Within DFT (PBEsol), Ti4Si3Pd (P4/mmm) is found to have a mean atomic volume of 14.2 A^3/atom. P-type conduction in half-Heusler HoPtBi was studied in hybrid DFT (HSE06), where its S (300 K, doping 1e+18 cm⁻³) equals 66 μV/K, its S (300 K, doping 1e+19 cm⁻³) equals 163 μV/K, its S (300 K, doping 1e+20 cm⁻³) equals 79 μV/K and its S (300 K, doping 1e+21 cm⁻³) equals 22 μV/K. The 99Ru nuclear gamma resonance (NGR) spectrum of RuPdGa<sub>2</sub> (P4/mmm, #123) was studied in DFT (r2SCAN), where its Ru Mössbauer isomer shift with respect to ruthenium metal equals -0.69 mm/s, its e²qQ for Ru equals 0.05 mm/s, its V<sub>zz</sub>(Ru) equals 0.59 ×10²¹ V/m² and its EFG asymmetry parameter η at the Ru site equals 0.00. ordered Rb<sub>2.5</sub>Li<sub>0.5</sub>Sb<sub>0.5</sub>As<sub>0.5</sub> (R3m, #160) was studied in PET-OMat-S (machine-learned potential), where its bulk modulus B<sub>0</sub> equals 12 GPa. Within DFT (r2SCAN), BaMgF4 (Cmc21) is found to have a mean atomic volume of 14.5 A^3/atom. Experimentally, it has a volume of 14.53 Å³/atom (250 K, diffraction). Ag<sub>2</sub>AlTeSe<sub>4</sub> (P1, #1) was studied in r2SCAN+rVV10, where its volume-normalized absorption cross section of a small nanosphere in water (400–700 nm) equals 10 μm²/μm³ and its volume-normalized absorption cross section of a small nanosphere in water (700–1350 nm) equals 5.8 μm²/μm³. Tl<sub>2</sub>SnBr<sub>6</sub> (I4/m, #87) was studied in r2SCAN+rVV10 shifted to the HSE06 gap, where its real part of the refractive index at 589 nm with the electric field perpendicular to c equals 2.26 and its index of refraction for c-polarized light (589 nm) equals 2.25. C<sub>12</sub>H<sub>36</sub>GaI<sub>3</sub>O<sub>6</sub>S<sub>6</sub> (R-3, #148) was studied in r2SCAN+rVV10, where its 5p orbital population per I atom (occupied states) equals 5.7 and its occupied I 5p band centre relative to the VBM equals -0.24 eV. Within r2SCAN+rVV10, Tl<sub>2</sub>SrUS<sub>4</sub> (P2/m, #10) is found to have an average Bader volume of Tl of 31.1 Å³, an average Bader volume of Sr of 18.4 Å³, an average Bader volume of U of 20.1 Å³ and an average Bader volume of S of 30.2 Å³. La<sub>2</sub>NiRhO<sub>6</sub> (P2<sub>1</sub>/c, #14) was studied in DFT (r2SCAN), where its elastic shear modulus equals 62 GPa and its Young's modulus (Y) equals 165 GPa. RuB<sub>4</sub> (Pmmn, #59) was studied in DFT (r2SCAN), where its volume-normalized absorption cross section of a small nanosphere in water (400–700 nm) equals 7.1 μm²/μm³ and its volume-normalized absorption cross section of a small nanosphere in water (700–1350 nm) equals 2.9 μm²/μm³. BaPdIn (P2<sub>1</sub>3, #198) was studied in DFT (r2SCAN), where its 5p orbital population per Ba atom (occupied states) equals 6.0, its barium 5p band centre (filled states only, Fermi level at zero) equals -14.08 eV, its 4d orbital population per Pd atom (occupied states) equals 9.5, its palladium 4d band centre (filled states only, Fermi level at zero) equals -2.91 eV, its 5s orbital population per In atom (occupied states) equals 1.5 and its indium 5s band centre (filled states only, Fermi level at zero) equals -5.34 eV. ZnIn<sub>2</sub>SeS<sub>3</sub> (P1, #1) was studied in r2SCAN+rVV10, where its elastic shear modulus equals 20.8 GPa, its Young's modulus (Y) equals 53.4 GPa, its Poisson's ratio equals 0.28, its calculated density equals 4.56 g/cm3, its bulk modulus −V(∂P/∂V) equals 40.8 GPa and its universal anisotropic index equals 1.5. hcp Sn was studied in DFT (PBEsol), where its a equals 3.373 Å, its lattice parameter c equals 5.332 Å, its calculated density equals 7.505 g/cm3 and its mean nearest-neighbour (NN) spacing equals 3.301 Å. Experimentally, Sn (white tin (tetragonal), I41/amd) has a density of 7.31 g/cm³. Within r2SCAN+rVV10, CaV<sub>2</sub>O<sub>2</sub>F<sub>8</sub> (C2/m, #12) is found to have an average Bader volume of Ca of 11.7 Å³, an average Bader volume of V of 6.4 Å³, an average Bader volume of O of 17.3 Å³ and an average Bader volume of F of 14.0 Å³. N-type carriers in Na<sub>2</sub>CS<sub>3</sub> (C2/c, #15) was studied in HSE06 + spin-orbit coupling, where its maximum power factor per unit relaxation time (PF/τ) at 300 K equals 8.7 ×10¹⁰ W/(m K² s), its maximum power factor per unit relaxation time (PF/τ) at 600 K equals 19 ×10¹⁰ W/(m K² s) and its maximum power factor per unit relaxation time (PF/τ) at 900 K equals 29 ×10¹⁰ W/(m K² s). Within DFT (r2SCAN), ScZr5O6 (P-62m) is found to have a mean atomic volume of 12.8 A^3/atom. Within r2SCAN+rVV10, In<sub>3</sub>Te<sub>4</sub> (C2/m, #12) is found to have a density of states at the Fermi level with spin-orbit coupling of 0.23 per eV per atom. Sr<sub>3</sub>In<sub>2</sub>Al<sub>2</sub> (C2/m, #12) was studied in DFT (r2SCAN), where its calculated electronic band gap equals 0.00 eV. Within hybrid DFT (HSE06), beta-GaO(OH) (Pmn2<sub>1</sub>, #31) is found to have a calculated direct gap E<sub>g</sub>^dir of 5.20 eV, a calculated density of 5.39 g/cm3 and an energy above the convex hull of competing phases of 20 meV atom⁻¹. Experiment gives GaO(OH) (Pnma) a band gap of 4.9 eV (nanostructure, UV-vis absorption). Experiment gives GaO(OH) (phase not stated) a density of 5.23 g/cm³ (orthorhombic). Within r2SCAN+rVV10, C<sub>28</sub>H<sub>24</sub>CoN<sub>18</sub> (P-1, #2) is found to have a K/G of 2.98, a longitudinal wave velocity of 3.93 km s⁻¹, a transverse sound velocity of 1.89 km s⁻¹, an average acoustic velocity of 2.13 km s⁻¹, a characteristic Debye temperature Θ of 295 K and a κ<sub>min</sub> of 0.93 W m⁻¹ K⁻¹. Pd3PtCu (P21/m) was studied in DFT (r2SCAN), where its distance between the nearest palladium and platinum atoms equals 2.66 Å, its distance between the nearest palladium and copper atoms equals 2.69 Å and its nearest-neighbour Pd–Pd distance equals 2.69 Å. A neutral Fe monovacancy (V<sub>Fe</sub>) in Ba<sub>3</sub>FeSbO<sub>7</sub> (I4mm, #107) (under iron-rich conditions) was studied in r2SCAN+U, where its net magnetic moment change Δμ equals 2 Bohr magnetons. Within DFT (r2SCAN), Sc<sub>5</sub>Ru<sub>4</sub>Zn (P4/mmm, #123) is found to have a PDOS(E<sub>F</sub>) of scandium 3d orbitals per eV per atom of Sc of 0.51, a PDOS(E<sub>F</sub>) of ruthenium 4d orbitals per eV per atom of Ru of 0.42 and a PDOS(E<sub>F</sub>) of zinc 3d orbitals per eV per atom of Zn of 0.015. Within Boltzmann equation in r2SCAN+rVV10, FeAl<sub>2</sub>S<sub>4</sub> (P-3m1, #164) (remark: without scattering by spins) is found to have a κ<sub>lat</sub> anisotropy (most conductive over least conductive direction) at T = 300 K in r2SCAN with a dispersion correction of 5.28, a lattice thermal conductivity along the least conductive direction at 300 K (BTE, r2SCAN) of 2.09 W m⁻¹ K⁻¹ and a lattice thermal conductivity (κ<sub>xx</sub> + κ<sub>yy</sub> + κ<sub>zz</sub>)/3 at 300 K (r2SCAN, BTE) of 8.06 W m⁻¹ K⁻¹. Within DFT (r2SCAN), La<sub>2</sub>Ag<sub>3</sub>Al (Fmmm, #69) is found to have an intensity reflection coefficient at 450 nm of 48 %, an intensity reflection coefficient at 550 nm of 60 %, an intensity reflection coefficient at 633 nm of 66 % and an intensity reflection coefficient at 650 nm of 67 %. MgAg<sub>2</sub>Bi (P4/mmm, #123) was studied in DFT (r2SCAN), where its PDOS(E<sub>F</sub>) of silver 4d orbitals per eV per atom of Ag equals 0.024, its PDOS(E<sub>F</sub>) of bismuth 6s orbitals per eV per atom of Bi equals 0.031 and its PDOS(E<sub>F</sub>) of bismuth 6p orbitals per eV per atom of Bi equals 0.41. Nb<sub>2</sub>CSe<sub>2</sub> (R-3m, #166) was studied in r2SCAN+rVV10, where its plasma energy equals 3.21 eV, its Fermi velocity v<sub>F</sub> (rms) equals 5.95 ×10⁵ m/s, its bulk resistivity × electron mean free path equals 29.7 ×10⁻¹⁶ Ω m², its ω<sub>p</sub>,min equals 1.31 eV, its largest intraband plasma frequency equals 3.82 eV and its resistivity × MFP along the best axis equals 21.0 ×10⁻¹⁶ Ω m². Within r2SCAN+rVV10, BaGaAlS4 (P4/nbm) (at 600 K) is found to have an intragranular κ<sub>lat</sub> along the a axis (grain size 100 nm) of 1.0 W m⁻¹ K⁻¹, a κ<sub>L</sub> ∥ b (within one 100 nm grain) of 1.0 W m⁻¹ K⁻¹ and a c-axis lattice thermal conductivity of a single 100 nm grain of 3.2 W m⁻¹ K⁻¹. Sr2Mn2O5 (Pbam) was studied in r2SCAN+U, where its energy separation to the next valence band of the same spin equals 0.03 eV. Within DFT (r2SCAN), KMgAlF<sub>6</sub> (Imma, #74) is found to have an electron effective mass for density of states calculations of 0.58 m_0, an effective density of states in the conduction band at 300 K of 1.1e+19 cm⁻³, a ΔE to next CB of 2.90 eV, an effective mass of a hole (m*<sub>h</sub>) of 6.9 m_0, a hole density-of-states effective mass of 12 m_0 and an effective density of states for holes at T = 300 K of 1.1e+21 cm⁻³. The (001) surface of NbWMo (C2/m) (9.0 Å film) was studied in DFT (r2SCAN), where its E<sub>surf</sub> equals 3.21 J/m2.